Calculated properties

We ran LDA on trirutile NiTa₂O₆ and found that its spin moment at the Ni site is 1.45 Bohr magnetons. In the lab, it shows an ordered moment of 1.6 μB (for Ni, 1.5 K, neutron powder diffraction). We ran r2SCANh on Heusler Ni₂HfAl and found that its spin moment at the Ni site is 0.00 Bohr magnetons.